First-principles data

SrAgP (space group P63/mmc)
functional: PET-OMAD-S (machine-learned potential)
lowest optical phonon at the zone centre (negative if imaginary): 78.14 cm⁻¹
mean linear thermal expansion coefficient at 300 K: 18.40 10⁻⁶/K
thermal expansion coefficient across the c axis at 300 K: 11.43 10⁻⁶/K
thermal expansion coefficient along the c axis at 300 K: 32.34 10⁻⁶/K
mean Grüneisen parameter at 300 K: 1.786
heat capacity at constant pressure at 300 K: 73.35 J/(mol K)

AgCoS2 (space group R-3m)
functional: PET-MAD, harmonic (on a structure that the potential relaxed and DFT didn't)
ratio of the lowest phonon gap's upper edge to its lower (1 if there is no gap) by a learned potential: 1
zero-point energy by a learned potential: 45.4 meV per atom
vibrational entropy at 298 K by a learned potential: 113.2 J/(mol K)
harmonic heat capacity at 298 K by a learned potential: 86.8 J/(mol K)

layered LiCoO2 (space group R-3m)
functional: GGA-PBEsol
lowest optical phonon at the zone centre (negative if imaginary): 247.3 cm⁻¹
mean linear thermal expansion coefficient at 300 K: 11.28 10⁻⁶/K
thermal expansion coefficient across the c axis at 300 K: 7.960 10⁻⁶/K
thermal expansion coefficient along the c axis at 300 K: 17.91 10⁻⁶/K
mean Grüneisen parameter at 300 K: 1.388
heat capacity at constant pressure at 300 K: 72.84 J/(mol K)
observed: linear thermal expansion coefficient 13 10⁻⁶/K (polycrystal, 95% dense, 323 to 673 K, dilatometry), heat capacity 71.56 J/(mol K) (298.15 K, adiabatic calorimetry)

cubic TaC
functional: GGA-PBEsol
mean linear thermal expansion coefficient at 300 K: 5.420 10⁻⁶/K
mean Grüneisen parameter at 300 K: 2.007
heat capacity at constant pressure at 300 K: 37.40 J/(mol K)
entropy at 298.15 K: 41.78 J/(mol K)
observed: linear thermal expansion coefficient 6.6 10⁻⁶/K (NaCl type), heat capacity 36.72 J/(mol K) (300 K), standard entropy 10.1 cal/(mol K) (S(298.15 K) - S(0 K))

ordered K0.25Na0.75Cl (space group #221)
functional: GGA-PBEsol
mean linear thermal expansion coefficient at 300 K: 42.35 10⁻⁶/K
mean Grüneisen parameter at 300 K: 1.823
heat capacity at constant pressure at 300 K: 51.50 J/(mol K)
entropy at 298.15 K: 78.62 J/(mol K)

alpha-Li2O
functional: GGA-PBEsol
lowest optical phonon at the zone centre (negative if imaginary): 450.5 cm⁻¹
mean linear thermal expansion coefficient at 300 K: 19.27 10⁻⁶/K
mean Grüneisen parameter at 300 K: 1.362
heat capacity at constant pressure at 300 K: 53.40 J/(mol K)
entropy at 298.15 K: 36.42 J/(mol K)
observed: linear thermal expansion coefficient 33.6 10⁻⁶/K (300 to 1280 K, mean linear coefficient), heat capacity 13 cal/(mol K) (298 K), standard entropy 9.056 cal/(mol K) (fluorite, 298 K)

Zr3Ir3BeP2 (space group #189)
functional: PBEsol, quasi-harmonic to first order, at constant pressure
heat capacity at constant pressure at 300 K by PBEsol: 205.2 J/(mol K)

KF3 (space group #58), temperature: 300
functional: self-consistent phonons (a learned potential corrected by PBEsol, on DFT's structure as the potential relaxed it when warm)
vibrational entropy at 300 K by SCPH in a potential corrected to PBEsol: 136.8 J/(mol K)
temperature from which it is stable by SCPH in a potential corrected to PBEsol: 0.0 K